Simulation summary

formula  symmetry  case  experimental value  method  remark  result
NaBaBi  P-62m, no. 189  -  volume = 36.16 Å³/atom (diffraction)  r²SCAN+rVV10  -  average volume per atom 36 Å^3/atom
zinc-blende AlP  -  V_{Al}  -  HSE06 hybrid DFT  -  transition level (3+/+) above Ev 0.77 eV; transition level (3+/+) below Ec 1.52 eV; transition level (+/−) above Ev 1.33 eV; transition level (+/−) below Ec 0.96 eV; double acceptor level (−/2−) above Ev 1.50 eV; double acceptor level (−/2−) below Ec 0.79 eV
CaFeSn(PO4)3  R3c, no. 161  -  -  r²SCAN+U  -  average on-site force constant of Ca 110 N/m; average on-site force constant of Fe 265 N/m; average on-site force constant of Sn 470 N/m; average on-site force constant of P 1016 N/m; average on-site force constant of O 357 N/m
BaSbO3  R-3  -  -  r2SCAN meta-GGA  -  bandgap pressure coefficient αP -2.8 meV/GPa; calculated band gap volume deformation potential 0.38 eV; calculated derivative of the smallest direct gap with respect to ln V 0.00 eV; bulk modulus −V(∂P/∂V) 136 GPa
Y2Hf2O5Se2  I4/mmm  Hf vacancy  -  HSE06 hybrid DFT  -  transition level (3−/4−) above Ev 0.61 eV; transition level (3−/4−) below Ec 2.49 eV
Co3(P2O7)2  P21/c  -  -  r²SCAN+U  -  modulus of rigidity (G) 51.0 GPa; Young's modulus 122 GPa; transverse contraction ratio 0.20; ρ_calc 3.57 g/cm3; bulk modulus −V(∂P/∂V) 65.6 GPa; universal elastic anisotropy index 0.40
Hf4AlC2Sb  P-6m2  As substituting for Sb, 1 in 4  -  r2SCAN meta-GGA  -  mean density of states in a window of roughly ±0.4 eV centred on EF 0.345 states/eV per atom
LuTi2Ga4  I4/mmm, no. 139  -  -  r2SCAN meta-GGA  -  magnetization M 0.0 μ_B/atom
ScCoRuSi  F-43m, no. 216  -  -  r2SCAN meta-GGA  -  ε1 at 633 nm 2.5; ε2 at 633 nm 21
BiRuF7  P21/c  -  -  r²SCAN+rVV10  -  average volume per atom 13 Å^3/atom
Ba2SrLa3N3O3  Cm  -  -  SOGGA11  doubtful: it includes the strain energy of another functional's geometry  E_form -1.6 eV per atom
amorphous In0.72Zn0.22W0.06O1.48  -  -  -  r2SCAN meta-GGA  a learned potential made the glass  εs 16.492
Ti3Co2Ni  P4/mmm, no. 123  -  -  r2SCAN meta-GGA  -  E_form -0.4 eV per atom
MoTi2SnS8  P3m1  -  -  rVV10  -  frequency of the lowest Γ-point optical mode (negative values denote imaginary frequencies) 17.12 1/cm
film of boron(01-12) [R-3m] on LiTa3O8(010) [C2/c]  -  -  -  r²SCAN+rVV10 with HSE06 band edges  -  valence band offset ΔEv (positive if lower in the substrate) 3.62 eV; conduction band offset ΔEc (positive if lower in the substrate) 0.77 eV
gamma-TeO2  -  +3% shear deformation between [010] and [001]  unstrained TeO2 (P41212): static permittivity = 23.4 (single crystal, 298 K)  r2SCAN meta-GGA  -  static k value 15